DFT results

## Ba2MgTe3O12 (space group R-3m)
r²SCAN results
remark: has imaginary modes; without LO-TO splitting
top zone-centre optical mode: 814 cm-1

## CaTa2O6 (calcium metatantalate) (space group C2/m), neutral v_Ca center, simulation box of 36 atoms
r2SCAN+rVV10 results
total spin moment per cell: 2 Bohr magnetons
highest spin magnetic moment among all atomic sites: 0.572 Bohr magnetons

## rutile GeO2 (space group P42/mnm)
vdW-DF3-opt1 results
computed electronic band gap: 1.34 eV
lab value: band gap 4.6 eV (rutile)

## Na5H4F (space group R-3m), -1% (0001) biaxial strain
DD-r2SCANH results
computed electronic band gap: 6.45 eV

## rhombohedral perovskite barium cerate
r2SCANh results
computed electronic band gap: 3.63 eV
lab value: BaCeO3 (Pnma): band gap 4.1 eV (optical absorption)

## MnSi2 (manganese disilicide) (space group P4/mmm)
r²SCAN results
bulk modulus K: 185 GPa

## ScNbRh6 (space group Fm-3m)
r²SCAN results
mean atomic volume: 14.6 Å³ per atom

## Sr7HfN6 (space group Pbcn)
r²SCAN results
electron DOS effective mass: 0.40 mₑ
Nc at 300 K: 6.3e+18 per cm³
energy difference between the first and second conduction bands: 0.66 eV
effective mass of holes: 7.9 mₑ
valence band DOS mass: 6.9 mₑ
NV (300 K): 4.5e+20 per cm³